Simulation summary

RuSn$_2$(1 0 0) slab (I4/mcm, tetragonal), Sn termination above Ru by r2SCAN → electron work function 4.38 eV
NaLiTiF$_6$ (P312, trigonal) by MS0 → enthalpy of mixing ΔH$_{mix}$ from the P$\bar{3}$1m end members Li$_2$TiF$_6$ and Na$_2$TiF$_6$ 16.05 meV atom⁻¹
rhombohedral germanium monotelluride, +0.5% uniaxial strain along [1-100] by MN12-SX → calculated lowest direct bandgap 1.705 eV
Na$_8$Si$_7$O$_{18}$ (R$\bar{3}$c, rhombohedral) by r2SCAN (remark: without LO-TO splitting) → top zone-centre optical mode 1150 1/cm
MgBeCd$_4$Se$_2$Te$_4$ (C2, monoclinic), +1% uniaxial strain along [010] by HSE06 → calculated electronic band gap 1.74 eV
NiRu$_4$Ir (Amm2, orthorhombic) by r2SCAN → unscreened Drude plasma frequency ħω_p 5.46 eV, minimum principal-axis bare plasma energy ħω_p,min 3.73 eV, lowest bulk plasmon energy 10.78 eV, −ε$_1$/ε$_2$ at 633 nm 0.15, solar absorptance at zero transmittance 26 %, T$_{vis}$ of a 10 nm film 7 %
Ce$_2$Mn$_3$Cu$_9$As$_7$ (P$\bar{6}$, hexagonal) by r2SCAN → magnetic moment per atom 0.00 μB per atom
ordered Sb$_2$Se$_{1.5}$S$_{1.5}$(0 1 0) slab (Pmc2$_1$, orthorhombic), S termination above Sb, Se, Se and Sb, from the bulk band edges by HSE06 → surface electron affinity χ 4.74 eV
Ti$_2$Pt$_2$NiCuAl$_2$ (P$\bar{4}$m2, tetragonal), at 5 GPa by PET-OMat-S (machine-learned potential) → lowest zone-center optical phonon frequency (negative if imaginary) -28.63 1/cm
VNiB$_3$ (Cmcm, orthorhombic) by r2SCAN (remark: the magnetic order is undecided) → magnetic moment per atom 0.00 μB per atom
MgZrPd2Ag2In2 (P-4m2) by r2SCAN → Zr 4d PDOS at E$_F$ (states/eV/Zr atom) 0.97, Pd 4d PDOS at E$_F$ (states/eV/Pd atom) 0.18, Ag 4d PDOS at E$_F$ (states/eV/Ag atom) 0.055, In 5s PDOS at E$_F$ (states/eV/In atom) 0.030, In 5p PDOS at E$_F$ (states/eV/In atom) 0.39
Fm-3m Au(111) on I4/mmm ZrH2(101) by r²SCAN+rVV10 → work of separation per unit area 2.33 J/m², smallest cross-interface atomic separation 2.44 angstrom, contact potential difference Φ(Au) − Φ(ZrH$_2$) 1.40 eV
ScPdZn$_4$ (F$\bar{4}$3m, cubic) by r2SCAN → Sc 3d PDOS per atom integrated over occupied states 2.2, Sc 3d-band center vs. E$_F$ (occupied states) -2.58 eV, Pd 4d PDOS per atom integrated over occupied states 9.5, Pd 4d-band center vs. E$_F$ (occupied states) -3.61 eV, Zn 3d PDOS per atom integrated over occupied states 10, Zn 3d-band center vs. E$_F$ (occupied states) -8.26 eV
Zr$_5$Te$_6$(10$\bar{1}$0) covered by NbAs(101) by r²SCAN+rVV10 → work of separation per unit area 1.69 J/m², smallest cross-interface atomic separation 2.66 angstrom, contact potential difference Φ(NbAs) − Φ(Zr$_5$Te$_6$) 0.24 eV
PtTiCu$_2$ (Cmmm, orthorhombic) by OFR2 → E$_{form}$ -0.21 eV atom⁻¹
C16H14Cu2I2S2 (P-1) by r²SCAN + SOC → r2SCAN E$_g$ w/ SOC 2.57 eV
La$_2$CuZn$_3$Ga$_4$ (P$\bar{4}$m2, tetragonal) by r2SCAN → interband part of Im ε(ω) at a photon energy of 3 eV 15, interband part of Im ε(ω) at a photon energy of 5 eV 8.4
CsPCl$_6$ (R$\bar{3}$m, rhombohedral) by r²SCAN+rVV10 → density 2.80 g/cc
Y3Zn2Si4 (C2/m) by r2SCAN → 400–700 nm absorption cross section per volume of a sphere in water in the small-particle limit 15 μm²/μm³, 700–1350 nm absorption cross section per volume of a sphere in water in the small-particle limit 4.4 μm²/μm³
GaSe(0001) (P6$_3$/mmc) covered by Ga$_2$Te$_5$(101) by r²SCAN+rVV10 → work of separation per unit area 0.18 J/m², smallest cross-interface atomic separation 3.50 angstrom, dipole potential step across the interface 0.08 eV
SrCo$_3$Ga$_2$ (P6/mmm, hexagonal), on the lattice of SrIr3Ga2 by PBEsol → lowest zone-center optical phonon frequency (negative if imaginary) 34.43 1/cm
TlBSe$_3$ (Cc, monoclinic) by r2SCAN → cell volume per atom 25.1 Å³ per atom [measured: volume = 24.00 Å³/atom (diffraction)]
SrRh2Ge (Cmcm) by r2SCAN → shortest Rh–Ge distance 2.41 angstrom, shortest Sr–Rh distance 3.18 angstrom
MnGe (P213), -1% biaxial strain in the (111) plane by r2SCAN (remark: doubtful) → cell volume per atom 13.6 Å³ per atom